Simulation summary

* AlB2N2P (P3m1), +1.5% biaxial strain in the (0001) plane: r2SCAN lattice constant a 3.032 Å, lattice constant c 7.392 Å, density 3.035 g/cm³, mean distance to the nearest neighbour 1.659 Å, shortest distance from N to its first shell of neighbours 1.518 Å, longest distance from N to its first shell of neighbours 1.572 Å
* CoV2O7 (R-3): r²SCAN+U density 3.12 g/cm³, energy above competing phases 110 meV/atom
* KNaCdO2 (Pnma), temperature: 300: Boltzmann equation in PET-MAD, on a structure that the potential relaxed and DFT didn't share of the lattice thermal conductivity that is tunnelling between modes at 300 K by the Boltzmann equation in a learned potential 33 %, share of the heat-carrying phonons' scattering that is by four-phonon collisions at 300 K by the Boltzmann equation in a learned potential 9 %, free path beyond which half of the heat is carried at 300 K by the Boltzmann equation in a learned potential 14.0 nm
* PdTcBr6 (C2/m): r²SCAN+rVV10 density 4.99 g/cm³, cohesive energy 2.97 eV/atom
* Fe2AlB2 (P4/mbm), transition: Curie: PBE linear response Curie-Weiss temperature by linear response 827 K, magnon bandwidth by linear response 818 meV
* LaCuSeS (Pnma): PBE density 5.17 g/cm³, energy above competing phases 37 meV/atom, cohesive energy 4.73 eV/atom
* kotulskite (PdTe) (P6_3/mmc), -0.75% biaxial strain in the (0001) plane: PBEsol phonon-limited resistivity at 300 K 22.1 μΩ cm; vs observed: unstrained PdTe (NiAs-type hexagonal, P63/mmc): resistivity 61.7 μΩ cm (single crystal, 300 K, four-probe resistivity)
* Co2Ge3Te3 (R-3): r²SCAN+rVV10 formation energy -0.15 eV per atom
* Cd(OH)F (Pmn2_1): r2SCAN largest coupling of a longitudinal thickness vibration 1.0 %, largest longitudinal piezoelectric strain coefficient 5.2 pC/N, largest longitudinal piezoelectric stress coefficient 0.27 C/m², largest transverse coefficient e31,f of a clamped film 0.29 C/m², largest longitudinal piezoelectric voltage coefficient 78.9 mV m/N, largest harvesting figure e31,f²/ε 1.3 GPa
* RbMn4AsSe3 (Cmcm): r²SCAN+rVV10 magnetic moment 0.00 μB per atom
* Fe2OF3 (C2/m): r²SCAN+U formation energy -2.30 eV per atom
* NaMgCl3 (R3c): r²SCAN+rVV10 largest coupling of a longitudinal thickness vibration 1.5 %, largest longitudinal piezoelectric strain coefficient 7.1 pC/N, largest longitudinal piezoelectric stress coefficient 0.25 C/m², largest transverse coefficient e31,f of a clamped film 0.20 C/m², largest longitudinal piezoelectric voltage coefficient 101.3 mV m/N, largest harvesting figure e31,f²/ε 0.6 GPa
* (N4H4)(Cl2)2 (P-1): r²SCAN+rVV10 formation energy -0.05 eV per atom
* CsTl4F5 (P4/n): r2SCAN magnetic moment 0.00 μB per atom
* CdI2-type HfS2, 2D sheet, 3 layers: PBE+D3(BJ) cleavage energy 0.43 J/m²
* ZrTa2C3 (Pmmn), neutral point defect V(Zr), 24-atom cell: r2SCAN density of states within about 0.4 eV of the Fermi level 0.257 states/eV per atom